Computed values

Task: estimate the r2SCAN meta-GGA result for TaMoBeB (Amm2, no. 38).
Answer: shear modulus 211 GPa and Young's modulus 499 GPa

Task: estimate the r2SCAN meta-GGA result for Re2SbO6 (C2/c, no. 15).
Answer: shear modulus 100 GPa, Young's modulus 249 GPa, transverse contraction ratio 0.24, D_calc 9.01 g/cm^3, bulk modulus B 156 GPa and universal anisotropy factor AU 1.3

Task: estimate the r2SCAN meta-GGA result for hexagonal Na3P (P63/mmc, no. 194).
Answer: shear modulus 17.0 GPa, Young's modulus 42.2 GPa, transverse contraction ratio 0.24, D_calc 1.80 g/cm^3, bulk modulus B 27.3 GPa and universal anisotropy factor AU 0.56
Measurements on it find a density of 1.74 g/cm³ (Na3As type, 298 K) and a bulk modulus of 26.5 GPa (hexagonal Na3As-type, powder, 300 K, XRD pressure-volume data).

Q: What does r2SCAN meta-GGA give for Ca2FeNbO6 (P21/c, no. 14)?
A: The shear modulus is 91 GPa and the Young's modulus is 233 GPa.

Q: What does r2SCAN meta-GGA give for YPd4In3 (P4/mmm, no. 123)?
A: The shear modulus is 37.0 GPa, the Young's modulus is 101 GPa, the transverse contraction ratio is 0.36, the D_calc is 9.70 g/cm^3, the bulk modulus B is 121 GPa and the universal anisotropy factor AU is 0.82.

Q: What does r2SCAN meta-GGA give for Ca6In2O (Fm-3m, no. 225)?
A: The shear modulus is 12.9 GPa, the Young's modulus is 34.7 GPa, the transverse contraction ratio is 0.34, the D_calc is 3.28 g/cm^3, the bulk modulus B is 36.8 GPa and the universal anisotropy factor AU is 17.

Task: estimate the r²SCAN+rVV10 result for Na2HfCl6 (R-3, no. 148).
Answer: shear modulus 9 GPa and Young's modulus 22 GPa

Q: What does r2SCAN meta-GGA give for ScCuGa5 (P4/mmm, no. 123)?
A: The shear modulus is 31 GPa and the Young's modulus is 82 GPa.

Q: What does r²SCAN+rVV10 give for KNaNi2Rh2AlSi3 (P4mm)?
A: The shear modulus is 32 GPa and the Young's modulus is 80 GPa.

Q: What does r2SCAN meta-GGA give for Sc4Pd3Ga (R-3m, no. 166)?
A: The shear modulus is 43.2 GPa, the Young's modulus is 115 GPa, the transverse contraction ratio is 0.33, the D_calc is 6.51 g/cm^3, the bulk modulus B is 112 GPa and the universal anisotropy factor AU is 0.11.

Task: estimate the r2SCAN meta-GGA result for CuTeF6 (P-1).
Answer: shear modulus 16.6 GPa, Young's modulus 37.2 GPa, transverse contraction ratio 0.12, D_calc 4.39 g/cm^3, bulk modulus B 12.1 GPa and universal anisotropy factor AU 4.5

Q: What does r²SCAN+rVV10 give for ordered Y2Sn0.5Ge0.5Te (I-4m2, no. 119)?
A: The shear modulus is 40.0 GPa, the Young's modulus is 99.0 GPa, the transverse contraction ratio is 0.24, the D_calc is 5.84 g/cm^3, the bulk modulus B is 62.6 GPa and the universal anisotropy factor AU is 1.1.

Q: What does r2SCAN meta-GGA give for Sr2Pd2Cu (Immm, no. 71)?
A: The shear modulus is 25.6 GPa, the Young's modulus is 67.1 GPa, the transverse contraction ratio is 0.31, the D_calc is 6.48 g/cm^3, the bulk modulus B is 59.5 GPa and the universal anisotropy factor AU is 0.64.

Q: What does r2SCAN meta-GGA give for PrOs2B2 (Fddd, no. 70)?
A: The shear modulus is 66.1 GPa, the Young's modulus is 179 GPa, the transverse contraction ratio is 0.35, the D_calc is 11.9 g/cm^3, the bulk modulus B is 203 GPa and the universal anisotropy factor AU is 0.74.

Task: estimate the r²SCAN+rVV10 result for Tl2CdCl4 (Pbam, no. 55).
Answer: shear modulus 10.4 GPa, Young's modulus 27.1 GPa, transverse contraction ratio 0.30, D_calc 5.61 g/cm^3, bulk modulus B 22.2 GPa and universal anisotropy factor AU 0.24

Task: estimate the r²SCAN+rVV10 result for Rb2AgI3 (Pnma).
Answer: shear modulus 6.7 GPa, Young's modulus 17.6 GPa, transverse contraction ratio 0.30, D_calc 4.47 g/cm^3, bulk modulus B 15.0 GPa and universal anisotropy factor AU 0.49
Measurements on Rb2AgI3 (Pnma) find a density of 4.23 g/cm³ (K2AgI3 type, single crystal, measured density).